Simulation summary

K<sub>2</sub>LiTaO<sub>4</sub> (I-4) | r²SCAN shifted to the HSE06 gap | static refractive index n(0): 1.70 | ε<sub>inf</sub>: 2.87 | refractive index at 589 nm: 1.72 | birefringence Δn at long wavelengths: 0.019 | Δn at 589 nm: 0.019 | V-number: 47
Cu<sub>2</sub>GeF<sub>8</sub> (C2/m) | r²SCAN+rVV10 | energy above the hull (EAH): 84 meV atom⁻¹ | atomisation energy per atom: 3.92 eV atom⁻¹ | ρ: 4.56 g/cc
thiourea phase V (CH<sub>4</sub>N<sub>2</sub>S) | HSE06+D3 | cell volume per atom: 10.9 Å³ per atom; vs experiment: volume = 11.27 Å³/atom (diffraction)
BaSCl (Immm) | hybrid DFT (HSE06) | calculated minimum vertical gap between the valence and conduction bands: 3.43 eV
SrCa<sub>8</sub>Pd<sub>6</sub>(0001) (R-3), film thickness 12.0 Å | SCAN+rVV10 (remark: doubtful: it includes the strain energy of another functional's geometry) | surface energy σ: 0.62 J m⁻²
VCu<sub>2</sub> (P6/mmm) | DFT (r2SCAN) | ε<sub>2</sub>^inter(0.5 eV): 23 | ε<sub>2</sub>^inter(0.75 eV): 32 | ε<sub>2</sub>^inter(1 eV): 53 | ε<sub>2</sub>^inter(1.25 eV): 51 | ε<sub>2</sub>^inter(1.5 eV): 39 | ε<sub>2</sub>^inter(2 eV): 42
CoIr<sub>3</sub>Si<sub>2</sub> (Pmc2<sub>1</sub>) | DFT (r2SCAN) | formation energy from the elements: -0.46 eV atom⁻¹
LiAgAl<sub>2</sub>Sn<sub>2</sub>Se<sub>8</sub> (Imm2) | DFT (r2SCAN) | strong optical absorption onset E<sub>onset</sub> at 10 μm⁻¹: 2.586 eV | R(589 nm): 25.40 % | refractive index at 589 nm: 2.990 | optical extinction coefficient at a wavelength of 589 nm: 0.333 | refractive index at 193 nm: 1.936 | optical extinction coefficient at a wavelength of 193 nm: 2.291